Formula & Symmetry & Case & Theory & Remark & Result & experimental value \\
\hline
FeSe$_2$O$_5$ & C2/c & - & HSE06 hybrid DFT & - & largest sphere-integrated Fe moment magnitude 3.51 μ_B & - \\
CdHg3Te4 & I-42m & - & CHGNet 0.3.0 (machine-learned potential) & - & volume 36.9 Å^3/atom & - \\
ScInN2 & Pmmn & at 6 GPa & DD-RSH-CAM & - & theoretical smallest valence-to-conduction band gap at the same k-point 3.324 eV & - \\
SrTi$_2$Pt$_2$ & I4/mmm & - & r2SCAN meta-GGA & - & average interband contribution to Im(ε) in the 800–2500 nm range 27 & - \\
Mg2AgAu2 & C2/m & - & r2SCAN meta-GGA & - & total DOS at the Fermi energy calculated with SOC 0.26 per eV per atom & - \\
Sr$_3$AgSn$_3$ & C2/m & - & r2SCAN meta-GGA & - & bulk modulus B 39 GPa & - \\
ordered Mg$_{0.75}$Cd$_{0.25}$S & P-43m & - & WC & - & theoretical energy band gap 2.54 eV & - \\
(110)-oriented ordered Ta$_{0.2}$Nb$_{0.8}$Mo surface & P4/mmm & TaNb$_4$Mo$_5$-terminated, with TaNb$_4$Mo$_5$ beneath & r2SCAN meta-GGA & - & outward relaxation of surface Mo atoms relative to the slab center -0.05 Å; outward relaxation of surface Ta atoms relative to the slab center -0.09 Å; outward relaxation of surface Nb atoms relative to the slab center -0.04 Å & - \\
TiO & P-62m & -1.6% biaxial strain in the (10-10) plane & r2SCAN meta-GGA & without LO-TO splitting & highest Γ-point phonon frequency 602 cm^-1 & - \\
CuRhSnS$_4$ & Imma & electrons as charge carriers & r2SCAN+SOC & The undoped crystal's own electrons and holes change the coefficient by 10 μV/K or more up to 10¹⁹ per cm³ at 900 K, and the second set's often at heavier doping and lower temperature too. Those values hang on the gap, and on giving electrons and holes the same relaxation time. r2SCAN usually makes a gap too narrow. HSE06 gives these bands a gap of 1.55 eV & absolute Seebeck coefficient S(T = 900 K) at doping level N = 1e+18 cm⁻³ -445 uV/K; absolute Seebeck coefficient S(T = 900 K) at doping level N = 1e+19 cm⁻³ -491 uV/K; absolute Seebeck coefficient S(T = 900 K) at doping level N = 1e+20 cm⁻³ -309 uV/K; absolute Seebeck coefficient S(T = 900 K) at doping level N = 1e+21 cm⁻³ -137 uV/K & - \\
Nb$_2$Rh$_2$InSb & I-42d & - & HSE06+SOC & - & a-axis electrical conductivity per relaxation time σ/τ of the undoped material at 600 K 0.0020 ×10¹⁸ per Ω m s; a-axis electrical conductivity per relaxation time σ/τ of the undoped material at 900 K 0.056 ×10¹⁸ per Ω m s; conductivity-to-relaxation-time ratio (undoped, c direction, 600 K) 0.00091 ×10¹⁸ per Ω m s; conductivity-to-relaxation-time ratio (undoped, c direction, 900 K) 0.025 ×10¹⁸ per Ω m s & - \\
SiZrON glass (35 at.% Si, 3.5 at.% Zr, 30.8 at.% O and 30.8 at.% N) & - & - & r2SCAN+rVV10 & a learned potential made the glass & Cahill-Pohl minimum thermal conductivity at 300 K 1.3 W/m·K; high-temperature limit of the Cahill-Pohl minimum thermal conductivity 1.7 W/m·K; longitudinal sound velocity 7.74 km/s; shear-wave velocity V$_S$ 4.45 km/s & - \\
CsVI$_3$ & P6$_3$/mmc & - & SCAN+rVV10 & not the ground state & maximum spin magnetic moment on a single atom 2.654 μ_B & ordered moment 1.64 μB (for V, extrapolated to 0 K, by neutron scattering) \\
V4InGeC2 & P-6m2 & - & r2SCAN meta-GGA & - & (ρλ)_max (worst transport axis) 30.6 ×10⁻¹⁶ Ω m² & - \\
Al$_7$P$_4$Sb$_3$ & R3 & neutral phosphorus-on-antimony antisite ($\mathrm{P_{Sb}}$), 42-atom cell & r2SCAN meta-GGA & - & mean radial shift ⟨Δr⟩ of the defect's first neighbours (negative if inward) -0.207 Å; largest displacement of a host atom 0.216 Å & - \\
Er2MgGe2 & P4/mbm & - & r2SCAN meta-GGA & - & (ρλ)_max (worst transport axis) 45.7 ×10⁻¹⁶ Ω m² & - \\
SbTe & Imm2 & - & r2SCAN+rVV10 & - & tellurium 5p occupation number per atom 4.2; normalized first moment of the occupied Te 5p projected density of states about E$_F$ -2.67 eV & - \\
Sc$_5$Ga$_2$Bi & I4/mcm & - & r2SCAN meta-GGA & - & Sc-3d N(E$_F$) per eV per Sc atom 1.16; Ga-4s N(E$_F$) per eV per Ga atom 0.009; Ga-4p N(E$_F$) per eV per Ga atom 0.18; Bi-6s N(E$_F$) per eV per Bi atom 0.004; Bi-6p N(E$_F$) per eV per Bi atom 0.042 & - \\
Sc2AlN3 & Immm & +1.2% uniaxial strain along [010] & DFT (PBEsol) & - & volume 10.4 Å^3/atom & - \\
Pm$_2$Se$_3$ & Pnma & - & r2SCAN meta-GGA & - & E$_{form}$ -2.21 eV atom⁻¹ & - \\
Rb$_2$Pt(IO$_3$)$_6$ & R-3 & at 300 K & r2SCAN meta-GGA & - & κ$_{lat}$ 1.4 W/m·K; isotopically pure lattice thermal conductivity 1.4 W/m·K; lattice thermal conductivity at a crystallite size of 100 nm 1.1 W/m·K; phonon thermal diffusivity D$_{ph}$ 0.67 mm²/s; heat capacity at constant volume (C$_v$) 2.02 MJ/(m³ K); heat-capacity-weighted anharmonic linewidth-to-frequency ratio in percent 2.7 & - \\
CoSc$_2$IrO$_8$ & Cmmm & - & HSE06 hybrid DFT & - & theoretical energy band gap 0.30 eV & - \\
Cs4BaSr3As4O12 & P3 & - & r2SCAN meta-GGA & - & volume 21.1 Å^3/atom & - \\
monoclinic MoO$_2$(10-1) deposited on delafossite PtCoO$_2$(0001), lattice match 2 & - & - & r2SCAN+rVV10 & - & ideal work of separation (W$_{sep}$) 3.74 J m-2; smallest cross-interface atomic separation 1.97 Å; interfacial contact potential -0.483 eV & - \\